Calculated properties

Formula & Space group & Case & experiment & Method & Calculated minimum vertical band gap [eV] \\
\hline
RbLiGeF₆ & P312 & - & - & LAK & 7.018 \\
Ba₂BiSb₃O₈ & Cm & - & - & r²SCAN50 & 6.749 \\
ZrO2 & Pca21 & - & ZrO2 (monoclinic, P21/c): smallest direct gap 5.3 eV (electron energy loss spectroscopy) & r²SCANh & 5.467 \\
Ba₅AsP₇ & Cm & keeping the Ca₅AsP₇ lattice & - & ωB97X & 5.217 \\